DFT results

Formula & Symmetry & System & Method & Remark & Result & experiment \\
\hline
Zr2FeNiSb2 & R3m, rhombohedral & at 300 K & DFT-r2SCAN & - & frequency below which heat is carried in 100 nm grains (50%) 111 cm-1; frequency below which heat is carried in 100 nm grains (90%) 170 cm-1 & - \\
Rh2PtGa2 & P-3m1 & - & DFT-r2SCAN & metallic, and in good metals electrons carry most of the heat & bulk over shear modulus 3.11; longitudinal sound speed 4.72 km/s; transverse sound speed 2.24 km/s; mean sound speed 2.52 km/s; Debye temperature 303 K; minimum lattice thermal conductivity 0.83 W/(m K) & - \\
BaMg(CO3)2 (barium magnesium carbonate) & R-3, rhombohedral & Mg vacancy (VMg), in the growth that favours it most & r²SCAN with HSE06 band edges & - & formation energy with Fermi level in mid gap -0.05 eV & - \\
CuVP2S6 & P1 & - & r²SCAN+rVV10 & - & volume 20 Å³ per atom & - \\
MnIn4SnS8 & R3m & at 600 K & DFT-r2SCAN & - & frequency below which heat is carried in 100 nm grains (50%) 36 cm-1; frequency below which heat is carried in 100 nm grains (90%) 112 cm-1 & - \\
half-Heusler LiGaSi & - & - & DFT-r2SCAN & - & static dielectric constant 20 & - \\
melt-quenched amorphous Si-Al-B-O (cation ratio Si:Al:B = 39:36:25) & - & - & r²SCAN+rVV10 & a learned potential made the glass; the cells have voids & harmonic heat capacity (100 K) 0.276 J/(g K); harmonic heat capacity (150 K) 0.436 J/(g K); harmonic heat capacity (200 K) 0.573 J/(g K); harmonic heat capacity (250 K) 0.689 J/(g K); harmonic heat capacity (300 K) 0.787 J/(g K); harmonic heat capacity (400 K) 0.935 J/(g K) & - \\
CrPt & Pmma, orthorhombic & -3% biaxial strain in the (001) plane & MS2 & - & density of states within about 0.4 eV of the Fermi level 0.745 states/eV per atom; largest spin moment on one atom 2.313 μB & unstrained CrPt (P4/mmm): ordered moment = 2.24 μB (for Cr, neutron diffraction) \\